Computed values

PET-OMAD-S (machine-learned potential) gives cubic GaAs (external pressure of 2 GPa) a mean coefficient of linear thermal expansion at T = 300 K of 5.093 ×10⁻⁶ K⁻¹, a Gruneisen gamma at 300 K of 0.642, a C_p at 300 K of 46.58 J/(mol K) and a standard entropy at 298.15 K of 66.74 J/(mol K). In experiments on GaAs (F-43m) at ambient pressure, the Grüneisen parameter is 0.75 (high-temperature value, thermal expansion) and the standard entropy is 15.34 cal/(mol K) (single crystal, 298 K). In experiments on GaAs (zincblende, F-43m) at ambient pressure, the linear thermal expansion coefficient is 5.7 10⁻⁶/K and the heat capacity is 50.6 J/(mol K) (300 K). PET-OMAD-S (machine-learned potential) predicts that Bi2Mg2Ca [P-3m1, no. 164] (external pressure of 4 GPa) has a standard entropy at 298.15 K of 188.60 J/(mol K). PBEsol predicts that MgAgAs-type SnNiHf has a mean coefficient of linear thermal expansion at T = 300 K of 7.898 ×10⁻⁶ K⁻¹, a Gruneisen gamma at 300 K of 1.563, a C_p at 300 K of 71.46 J/(mol K) and a standard entropy at 298.15 K of 99.03 J/(mol K). PBEsol predicts that LiZnN [F-43m] has a mean coefficient of linear thermal expansion at T = 300 K of 13.21 ×10⁻⁶ K⁻¹, a Gruneisen gamma at 300 K of 1.514, a C_p at 300 K of 58.20 J/(mol K) and a standard entropy at 298.15 K of 53.25 J/(mol K). harmonic phonons (r²SCAN+U, with PBE+U's Born charges) gives CoCaO2 [Fd-3m, no. 227] an ω_upper/ω_lower of the lowest-lying phonon gap (r2SCAN+U, 1 if none) of 1, a zero-point energy (r2SCAN+U) of 55.6 meV atom⁻¹, a vibrational contribution to the entropy at T = 298 K from r2SCAN with a Hubbard U correction of 82.0 J/(mol K) and a phonon heat capacity at 298 K in the harmonic approximation (r2SCAN+U) of 82.8 J/(mol K). PBEsol gives scheelite-type BaWO4 [I41/a] a min. optical phonon freq. at Γ (imag. as negative) of 57.85 cm-1, a mean coefficient of linear thermal expansion at T = 300 K of 11.96 ×10⁻⁶ K⁻¹, a Gruneisen gamma at 300 K of 1.140, a C_p at 300 K of 118.20 J/(mol K) and a standard entropy at 298.15 K of 156.18 J/(mol K). When it is measured, the linear thermal expansion coefficient is 10.95 10⁻⁶/K (single crystal, in the basal plane, 303.15 to 1423.15 K, dilatometry), the heat capacity is 133.8 J/(mol K) (298 K) and the standard entropy is 154.1 J/(mol K) (298 K). PBEsol, harmonic predicts that ZnAgTb2 [P4/mmm, no. 123] has a phonon entropy at 298 K calculated with the PBEsol functional of 189.2 J/(mol K), a minimum phonon wavenumber over wave vectors that double the unit cell (DFT-PBEsol, negative when imaginary) of 30 cm-1, a PBEsol maximum zone-center phonon frequency without the nonanalytic term of 129 cm-1, a centroid of the PBEsol phonon density of states of 91 cm-1, a phonon zero-point energy (ZPE) with the PBEsol functional of 17.0 meV atom⁻¹ and a top-to-bottom frequency ratio of the lowest-lying gap in the PBEsol phonon spectrum (1 when there is no gap) of 1. PET-OMAD-S (machine-learned potential) gives layered RhLiO2 a min. optical phonon freq. at Γ (imag. as negative) of 166.6 cm-1, a mean coefficient of linear thermal expansion at T = 300 K of 13.59 ×10⁻⁶ K⁻¹, a CTE perpendicular to c at 300 K of 15.95 ×10⁻⁶ K⁻¹, a linear thermal expansion coefficient parallel to the c axis at 300 K of 8.874 ×10⁻⁶ K⁻¹, a Gruneisen gamma at 300 K of 1.342 and a C_p at 300 K of 79.12 J/(mol K).